Simulation summary

tetragonal MnCoPt2 (P4/mmm)
functional: r2SCAN meta-GGA
colour CIELAB (L*): 83
colour CIELAB (a*): -1
colour CIELAB (b*): -1
colour CIELAB (C*): 2

hexagonal Y3NiGa5 (P-62m)
functional: r2SCAN meta-GGA
mean interband ε2 from 800 to 2500 nm: 28

monoclinic Ac2AlVO6 (C2/m)
functional: HSE06 hybrid DFT
calculated least direct gap: 2.69 eV
calculated band gap with spin-orbit coupling: 2.69 eV

α-V2O5 (Pmmn), Mo on V's site
functional: r²SCAN+rVV10 with HSE06 band edges
remark: further charges may be stable
zero phonon line (hole capture at charge 0): 2.68 eV
relaxation energy (hole capture at charge 0): 0.51 eV
mean phonon energy (hole capture at charge 0): 88 meV
lower bound on the Huang Rhys factor (hole capture at charge 0): 5.8
classical barrier to nonradiative capture (hole capture at charge 0): 2.29 eV
emission peak if radiative (hole capture at charge 0): 2.17 eV

orthorhombic CsBa2NpO5 (Immm)
functional: r2SCAN meta-GGA
nearest neighbours (Np–O): 2.12 Å
nearest neighbours (Ba–O): 2.61 Å
nearest neighbours (Cs–O): 3.34 Å

thortveitite-type dimanganese diphosphate
functional: r2SCAN meta-GGA
net moment: 0.91 μB/atom

monoclinic CuNb3O8 (P21/c), electron transport
functional: r²SCAN + SOC
remark: The undoped crystal's own electrons and holes change the coefficient by 10 μV/K or more up to 10¹⁸ per cm³ at 600 K and up to 10²⁰ at 900 K, and the second set's often at heavier doping and lower temperature too. Those values hang on the gap, and on giving electrons and holes the same relaxation time. r2SCAN usually makes a gap too narrow. HSE06 gives these bands a gap of 1.76 eV; The electrons are so heavy that they may hop rather than move in bands, which the calculation assumes
highest power factor over relaxation time (300 K): 5.9 ×10¹⁰ W/(m K² s)
highest power factor over relaxation time (600 K): 9.2 ×10¹⁰ W/(m K² s)
highest power factor over relaxation time (900 K): 9.3 ×10¹⁰ W/(m K² s)

monoclinic K4Tl3MnO8 (C2/m)
functional: r2SCAN meta-GGA
hole mass (at 4° from c): 3.2 m_e
hole mass (along b): 3.4 m_e
hole mass (at 4° from the normal to the bc plane): 31 m_e

rhombohedral BaNi3(CO3)4 (R32)
functional: HSE06 hybrid DFT
calculated least direct gap: 4.95 eV

trigonal BaTiP2S8 (P-3)
functional: r2SCAN meta-GGA
mean electron mass: 2.80 m_e

orthorhombic ordered TaW0.75Mo0.25 (Pmmm)
functional: r2SCAN meta-GGA
interband ε2 (3 eV): 18
interband ε2 (5 eV): 21

Cu2Mg3Cl8 (C2/m)
functional: HSE06 hybrid DFT
calculated least direct gap: 4.68 eV
calculated band gap with spin-orbit coupling: 4.62 eV

tetragonal Ca2Pt4GeSi3 (P-4m2)
functional: r2SCAN meta-GGA
electrons per atom (filled shells, Pt 5d): 9.0
band centre from the Fermi level (filled shells, Pt 5d): -4.31 eV
electrons per atom (filled shells, Ge 4s): 1.5
band centre from the Fermi level (filled shells, Ge 4s): -9.39 eV
electrons per atom (filled shells, Ge 4p): 3.0
band centre from the Fermi level (filled shells, Ge 4p): -4.06 eV

alpha-zinc pyrovanadate (C2/c)
functional: r²SCAN shifted to the HSE06 gap
refractive index at 589 nm (nearly perpendicular to the bc plane): 2.03
refractive index at 589 nm (along b): 2.15
refractive index at 589 nm (at 6° from c): 2.17

triclinic GaSe2 (P1)
functional: r²SCAN + SOC
valence spin splitting: 17 meV
conduction spin splitting: 8 meV
conduction spin splitting coefficient α: 0.19 eV Å

amorphous Si0.86Mg0.14O1.86
functional: r²SCAN+rVV10
remark: a learned potential made the glass
harmonic heat capacity (100 K): 0.270 J/(g K)
harmonic heat capacity (150 K): 0.424 J/(g K)
harmonic heat capacity (200 K): 0.554 J/(g K)
harmonic heat capacity (250 K): 0.662 J/(g K)
harmonic heat capacity (300 K): 0.753 J/(g K)
harmonic heat capacity (400 K): 0.890 J/(g K)

Mg2Fe3Ge4 (Fmmm)
functional: r2SCAN meta-GGA
field gradient Vzz (Mg): -0.61 ×10²¹ V/m²
field gradient's asymmetry (Mg): 0.91
quadrupole coupling size (Mg): 2.92 MHz
highest NQR line (Mg): 0.785 MHz
field gradient Vzz (Ge): -10.5 ×10²¹ V/m²
field gradient's asymmetry (Ge): 0.16

orthorhombic YRhIr2B2 (Cmmm)
functional: r2SCAN meta-GGA
volume: 13.3 Å³/atom

triclinic K8Ag8Mg8HfSn7O32 (P1), point defect Pd_Ag
functional: the study of a defect (r²SCAN+rVV10, along one configuration coordinate)
room-temperature width of the acceptor's emission band: 0.36 eV

monoclinic Mg2VN3 (Cc)
functional: HSE06 hybrid DFT
calculated least direct gap: 3.01 eV

CePu2PN5 (I4/mcm)
functional: r2SCAN meta-GGA
states at Fermi level with spin-orbit coupling: 1.13 per eV per atom

orthorhombic Ba2Pt3Ge5 (Ibam)
functional: r2SCAN meta-GGA
field gradient Vzz (Ba): 2.71 ×10²¹ V/m²
field gradient's asymmetry (Ba): 0.46
quadrupole coupling size (Ba): 15.4 MHz
highest NQR line (Ba): 7.99 MHz

orthorhombic Cd3Be2Se5 (Imm2)
functional: HSE06 hybrid DFT
calculated smallest direct gap: 2.230 eV

CuScS2 (I-42d)
functional: r2SCAN meta-GGA
volume: 20.9 Å³/atom
experiment: CuScS2 (P3m1): volume = 18.40 Å³/atom (diffraction)